Computed values

Crystal; Symmetry; System; expt.; Method; Result
MgSb2O6; P42/mnm; -; -; a learned potential, harmonic, at constant volume, on a structure that the potential relaxed and DFT didn't; harmonic phonon heat capacity at 298 K calculated with a machine-learned potential 155.7 J/(mol K)
BaHo2NiO5; Immm; -; -; PBEsol, harmonic, at constant volume; harmonic Cv(298 K) from PBEsol 189.0 J/(mol K)
α-AlH3; -; external pressure of 6 GPa; AlH3 (R-3c) at ambient pressure: heat capacity = 40.2 J/(mol K) (single crystal, 298 K); PET-OMAD-S (machine-learned potential); "min. optical phonon freq. at Γ (imag. as negative) 262.0 1/cm; linear CTE α_avg (300 K) 7.365 ppm/K; CTE perpendicular to c at 300 K 8.198 ppm/K; αc at 300 K 5.700 ppm/K; mean Gruneisen parameter ⟨γ⟩ (300 K) 0.609; Cp at 300 K 39.028 J/(mol K)"
Au2LaCaGe2; P-3m1; -; -; r²SCAN, quasi-harmonic to first order, at constant pressure; Cp(300 K) from r2SCAN 148.8 J/(mol K)
Ga2InSb3; I-4m2; -; -; GGA-PBEsol; "min. optical phonon freq. at Γ (imag. as negative) 41.08 1/cm; linear CTE α_avg (300 K) 6.131 ppm/K; mean Gruneisen parameter ⟨γ⟩ (300 K) 0.681; Cp at 300 K 144.24 J/(mol K); S at 298.15 K 244.86 J/(mol K)"
Ga4NiLu; Cmcm; element: Ni; -; r²SCAN, harmonic; "r2SCAN ratio of the top to the bottom of the first phonon gap (1 if gapless) 1; zero-point vibrational energy (ZPVE) from the r2SCAN meta-GGA 27.2 meV/atom; vibrational contribution to the entropy at 298 K using the r²SCAN functional 221.4 J/(mol K); average vibrational frequency of Ni (r2SCAN) 197 1/cm; mean force constant of Ni (r2SCAN) 149 N/m; 1D u_rms(Ni) at 0 K (r2SCAN) 0.042 Å"
CdLiKO2; Pnma; -; -; a learned potential, harmonic, at constant volume, on a structure that the potential relaxed and DFT didn't; harmonic phonon heat capacity at 298 K calculated with a machine-learned potential 106.0 J/(mol K)
body-centered cubic Li; -; external pressure of 2 GPa; Li (Im-3m) at ambient pressure: linear thermal expansion coefficient = 46 10⁻⁶/K (298 K, CRC Handbook value), Grüneisen parameter = 0.81, heat capacity = 24.7 J/(mol K), standard entropy = 29 J/(mol K) (298 K); GGA-PBEsol; "linear CTE α_avg (300 K) 26.41 ppm/K; mean Gruneisen parameter ⟨γ⟩ (300 K) 0.761; Cp at 300 K 22.74 J/(mol K); S at 298.15 K 25.49 J/(mol K)"
Al2Ni2Er3Si2; Amm2; -; -; a learned potential, harmonic, at constant volume, on a structure that the potential relaxed and DFT didn't; harmonic phonon heat capacity at 298 K calculated with a machine-learned potential 206.1 J/(mol K)
LiV2O4; Fd-3m; j: 0.3, double counting: following, kelvin: 600; LiV2O4 (spinel, Fd-3m): Sommerfeld coefficient = 399 mJ/(mol K²) (approximate, low temperature); PBEsol+DMFT at 600 K with J = 0.3 eV, paramagnetic; "band gap of the paramagnetic state from DMFT 0.0 eV; m*/m_band (DMFT) 3.2; γ per formula unit (DMFT) 115.5 mJ/(mol K²); largest long-lived local moment of the paramagnet along a single axis from dynamical mean-field theory 1.0 μB; largest DMFT instantaneous on-site magnetic moment (z component) 1.64 μB"
alpha-Al; -; external pressure of 2.5 GPa; "Al (Fm-3m) at ambient pressure: Grüneisen parameter = 2.1 (from cV/beta extrapolated to 0 K), standard entropy = 28.3 J/(mol K) (298.15 K, evaluated compilation); Al (fcc, Fm-3m) at ambient pressure: linear thermal expansion coefficient = 23.6 10⁻⁶/K, heat capacity = 24.8 J/(mol K) (99.996% pure)"; GGA-PBEsol; "linear CTE α_avg (300 K) 16.55 ppm/K; mean Gruneisen parameter ⟨γ⟩ (300 K) 1.935; Cp at 300 K 23.40 J/(mol K); S at 298.15 K 25.57 J/(mol K)"
BiNa3; Fm-3m; -; BiNa3 (P63/mmc): standard entropy = 160 J/(mol K) (298 K); self-consistent phonons (a learned potential corrected by r²SCAN+rVV10, on DFT's structure as the potential relaxed it when warm); "lowest temperature of dynamical stability from SCPH with an r2SCAN-corrected MLIP 0.0 K; static ω of the softest cell-doubling phonon (T = 300 K, SCPH, r²SCAN-corrected ML potential) 29 1/cm; static SCPH frequency of the lowest zone-center optical mode at 300 K using an r2SCAN-corrected MLIP 81 1/cm; static ω of the lowest optical phonon at Γ (if polar, T = 300 K, SCPH, r²SCAN-corrected ML potential) 81 1/cm; static frequency of the softest supercell mode at 300 K from SCPH with an r2SCAN-corrected MLIP 23 1/cm; SCPH phonon entropy Sph(300 K) from an ML potential with an r²SCAN correction 175.6 J/(mol K)"